First-principles data

Formula & Symmetry & Theory & Remark & Formation energy [eV/atom] & measured \\
\hline
B2 ScZn & - & LDA+SOC & - & -0.40 & formation enthalpy -83 kJ/mol (298 K, high-temperature direct synthesis calorimetry) \\
Ca$_{2}$AuIn & Fm$\bar{3}$m & r2SCAN meta-GGA & - & -0.64 & - \\
EuAgW2O8 & C2/m & r2SCAN meta-GGA & - & -2.32 & - \\
TiTaMo$_{4}$ & F$\bar{4}$3m & WC & doubtful: it includes the strain energy of another functional's geometry & 0.03 & - \\